DFT results

MACE-MPA-0 (machine-learned potential) gives HfNb2CN2 (P-3m1) (remark: without LO-TO splitting) a highest optical phonon frequency at Γ of 515 cm^-1.

rev-vdW-DF2 gives orthorhombic germanium monosulfide (+3.6% biaxial strain in the (100) plane) (remark: without LO-TO splitting) a highest optical phonon frequency at Γ of 321 cm^-1.

PBEsol gives tetragonal Br1 Cl1 Cs2 (#123) (+1.2% biaxial strain in the (001) plane) (remark: without LO-TO splitting) a highest optical phonon frequency at Γ of 119 cm^-1.

r²SCAN predicts that rhombohedral C2 Hf1 Nb1 (#166) (on the lattice of HfZrC2) (remark: without LO-TO splitting) has a highest optical phonon frequency at Γ of 635 cm^-1.

r²SCAN gives orthorhombic Ag1 In1 Te1 (#62) (remark: without LO-TO splitting) a highest optical phonon frequency at Γ of 149 cm^-1.

SevenNet-l3i5 (machine-learned potential) gives tetragonal Al5 Ni1 (#123) (remark: without LO-TO splitting) a highest optical phonon frequency at Γ of 328 cm^-1.

PBE predicts that rocksalt calcium sulfide (remark: without LO-TO splitting) has a highest optical phonon frequency at Γ of 215 cm^-1. As measured, CaS (Fm-3m) has a highest zone-centre phonon of 229 cm⁻¹ (single crystal, infrared reflection).

r²SCAN gives monoclinic Lu1 Na5 O16 W4 (#12) (remark: without LO-TO splitting) a highest optical phonon frequency at Γ of 993 cm^-1. Experiment gives Lu1 Na5 O16 W4 (I41/a) a highest zone-centre phonon of 935 cm⁻¹ (powder, ATR-FTIR).

PET-OMAD-S (machine-learned potential) gives tetragonal Ta1 W2 (#139) (remark: without LO-TO splitting) a highest optical phonon frequency at Γ of 197 cm^-1.

r²SCAN gives cubic P1 Rh1 Se1 (#198) (remark: without LO-TO splitting) a highest optical phonon frequency at Γ of 395 cm^-1.

CHGNet 0.3.0 (machine-learned potential) gives trigonal Hg1 Se1 Te2 Zn2 (#156) (remark: doubtful: it relaxed to a cell whose proportions differ from the given one's by over 8%; without LO-TO splitting) a highest optical phonon frequency at Γ of 168 cm^-1.

r²SCAN gives AuCu3-type LaPd<sub>3</sub> (-3.6% biaxial strain in the (001) plane, other dimensions held) (remark: without LO-TO splitting) a highest optical phonon frequency at Γ of 182 cm^-1.

PBEsol predicts that K2AgP (Cmcm) (remark: without LO-TO splitting) has a highest optical phonon frequency at Γ of 302 cm^-1.

PET-OMat-S (machine-learned potential) predicts that cubic Au5 Cd1 (#216) (remark: without LO-TO splitting) has a highest optical phonon frequency at Γ of 216 cm^-1.

PBE predicts that cubic dicobalt phosphide (#225) (remark: without LO-TO splitting) has a highest optical phonon frequency at Γ of 399 cm^-1.

r²SCAN predicts that rocksalt magnesium sulfide (remark: without LO-TO splitting) has a highest optical phonon frequency at Γ of 237 cm^-1. Measurements on MgS (Fm-3m) find a highest zone-centre phonon of 240 cm⁻¹ (infrared spectroscopy).